First-principles data

According to HSE06 hybrid DFT, zircon-type HfSiO4 has an enthalpy of formation of -3.3 eV/atom. In the lab, HfSiO4 (I41/amd) shows a formation enthalpy of -2050 kJ/mol (powder, 298 K, drop solution calorimetry).

At the HSE06 hybrid DFT level, a Zn atom occupying a Ga lattice site next to a Zn atom occupying a Ga lattice site in GaSb (remark: shallow levels aren't counted) shows an only stable defect charge of -2 e.

According to BEEF-vdW, Mg3ZnSi2 (Pn-3m) has a bulk modulus B0 of 56 GPa.

At the HSE06 hybrid DFT level, Ta2V3 (Fmmm, no. 69) (at a pressure of 12 GPa) (remark: without LO-TO splitting) shows a highest Γ-point phonon frequency of 283 cm⁻¹.

At the r²SCAN with HSE06 band edges level, H in an interstitial position in Sr2V2O7 (C2/m, no. 12) shows a trap level Et − Ev (+/0) of 3.42 eV, a trap depth Ec − Et (+/0) of 1.48 eV, a trap level Et − Ev (0/-) of 4.69 eV and a trap depth Ec − Et (0/-) of 0.20 eV.

At the HSE06 + SOC level, In2Te2Se (I41md, no. 109) shows a Seebeck coefficient at zero doping and 900 K with 1/τ(E) ∝ DOS(E) of -172 uV/K.

At the r2SCAN meta-GGA level, TbZnSn2 (P4/nmm, no. 129) shows a volume of 23 Å³ per atom.

According to r²SCAN+rVV10 shifted to the HSE06 gap, K2ThI6 (P-31m, no. 162) has a refractive index for 589 nm light polarised normal to the c axis of 1.93 and a refractive index nc at 589 nm of 1.94.

At the r²SCAN+rVV10 level, C13H12Br2N2OZn (P-1) shows a principal EFG component Vzz at the Zn site of 4.09 ×10²¹ V/m², an electric field gradient asymmetry η at the zinc nucleus of 0.49, a modulus of the zinc nuclear quadrupole coupling e²Qq/h of 12.1 MHz, a highest ν_NQR(Zn) of 3.48 MHz, a principal EFG component Vzz at the O site of 24.0 ×10²¹ V/m² and an electric field gradient asymmetry η at the oxygen nucleus of 0.38.

According to r²SCAN+rVV10, Eu(NO3)3 (P21/c, no. 14) has a G of 12.0 GPa, a Young's modulus E of 30.9 GPa, a Poisson coefficient of 0.28, a calculated density of 3.38 g/cm3, a bulk modulus of 22.1 GPa and a universal anisotropy index A^U of 1.7.

At the r²SCAN with HSE06 band edges level, an Al atom occupying a Sn lattice site in Cu2CdSnSe2S2 (C2, no. 5) shows a trap level Et − Ev (0/-) of 0.04 eV and a trap depth Ec − Et (0/-) of 0.81 eV.

At the HSE06 on a learned potential's paths level, V_Ba migration in BaMo3O10 (P21/c, no. 14) (ion charge: 2, path: the easiest) shows a migration energy ΔEm of 1.86 eV.

At the r2SCAN meta-GGA level, La2Co2Si (C2/c, no. 15) shows a modulus of the cobalt nuclear quadrupole coupling e²Qq/h of 69.8 MHz, a highest ν_NQR(Co) of 14.9 MHz, a principal EFG component Vzz at the Si site of -2.54 ×10²¹ V/m² and an electric field gradient asymmetry η at the silicon nucleus of 0.56.

At the r2SCAN meta-GGA level, Sc5CoPt2In2 (P4/mbm, no. 127) shows an electric field gradient asymmetry η at the cobalt nucleus of 0.00, a principal EFG component Vzz at the In site of -4.61 ×10²¹ V/m² and an electric field gradient asymmetry η at the indium nucleus of 0.41.

At the r²SCAN+rVV10 level, MgCr2S4 (P-3m1) shows an in-plane electron effective mass m*ab of 1.3 m₀ and a c-axis electron effective mass of 2.3 m₀.

According to HSE06 + SOC, the interface of GaAs with In0.0625Ga0.9375As0.625P0.375 on GaAs(001) has a conduction-band edge of the second layer above that of the first layer of 0.120 eV, a valence-band edge of the first layer above that of the second layer of 0.121 eV, a calculated Eg(first layer) of 1.304 eV and a calculated Eg(second layer) of 1.545 eV.